Simulation summary

Compound  Space group  Case  Method  Remark  Maximum zone-center phonon frequency (no LO-TO splitting) [cm^-1]  measured
ordered Zr0.5Ti0.5Te2  P2/m, #10  -1.2% (100) biaxial strain  r2SCAN+D3(BJ)  without LO-TO splitting  254  -
Ir4Hg3Si  I4/mmm  -  PBEsol  without LO-TO splitting  236  -
B2C2Mg  I4/mcm, #140  -  PET-OMAD-S (machine-learned potential)  without LO-TO splitting  1423  -
CoMo2Rh  Pmmm, #47  uniaxial strain ∥ [001]: +3.6%, transverse dimensions constant  PBEsol  without LO-TO splitting  203  -
Mg4PdTl  I422, #97  -  PBEsol  without LO-TO splitting  255  -
K2C6O4Br2·2H2O  P2_1/c, #14  -  r2SCAN+rVV10  without LO-TO splitting  3684  -
ordered In0.75Al0.25As  P3m1, #156  -  PBEsol  without LO-TO splitting  344  -
CsRb2Au3Sb2  R-3m  -  r2SCAN+rVV10  without LO-TO splitting  189  -
HfO8P2Sr  P-3, #147  -  SevenNet-l3i5 (machine-learned potential)  without LO-TO splitting  1146  -
potassium trifluorocuprate(II)  P4/mbm, #127  -  r2SCAN  without LO-TO splitting  493  -
CO8Ti3  P1, #1  -  SevenNet-0 (machine-learned potential)  without LO-TO splitting  1131  -
BaPd4O8  R-3m  -  PET-OMat-S (machine-learned potential)  without LO-TO splitting  510  -
AlC3Ta4 MAX phase  -  -  rev-vdW-DF2  without LO-TO splitting  713  highest zone-centre phonon 685 cm⁻¹ (α, highest Raman-active mode, E1g, Raman spectroscopy)
NbRuCu4  F-43m  -  SevenNet-0 (machine-learned potential)  without LO-TO splitting  343  -
La4PAsSb2  P2/m  +1% uniaxial strain along [001], other dimensions held  PBEsol  without LO-TO splitting  205  -
TaIrCu4  F-43m  -  PBEsol  without LO-TO splitting  404  -
SnGeS2Se2  -  sheet  PET-OMat-S (machine-learned potential)  without LO-TO splitting  336  -
Co2Ge2Pb  P-3m1, #164  -  PBEsol  without LO-TO splitting  317  -
C5H4O4  Cmcm  -  r2SCAN+rVV10  without LO-TO splitting  3240  -
CoMo4Ni3Si4  Pm, #6  -  MACE-MPA-0 (machine-learned potential)  without LO-TO splitting  364  -
montroydite (mercury monoxide)  -  +2.25% [100]/[001] shear strain  PET-OMAD-S+D3(BJ) (machine-learned potential)  without LO-TO splitting  576  -
Ti8Hg  I4/mmm  -  PBEsol  without LO-TO splitting  268  -
Cu3GaIn2O6  C2/m, #12  -  PET-OMat-S (machine-learned potential)  without LO-TO splitting  647  -
Hf3InZn2  P4/mmm, #123  [001] axis strained uniaxially by +0.5%  HSE06  without LO-TO splitting  181  -
Al4AsGaP4  R3m, #160  -  PET-OMAD-S (machine-learned potential)  without LO-TO splitting  451  -
AgCu3Ni  Imm2, #44  -  EAM (force field)  without LO-TO splitting  257  -
CdMgSSe  R3m, #160  -  r2SCAN  without LO-TO splitting  306  -
CdI2-type SiS2  P-3m1  -  r2SCAN+rVV10  without LO-TO splitting  576  SiS2 (bulk chain structure of edge-sharing tetrahedra, Ibam): highest zone-centre phonon 630 cm⁻¹ (Raman)
AgIn5O8  F-43m, #216  -  r2SCAN  without LO-TO splitting  592  -
silver gallium ditelluride  I-42d, #122  -  HSE06  without LO-TO splitting  204  -
AlO4W  C2/m, #12  +1% (010) biaxial strain  r2SCAN  without LO-TO splitting  872  -
Ga2AlNAs2  I-4m2  at 5 GPa  SOGGA11  without LO-TO splitting  471  -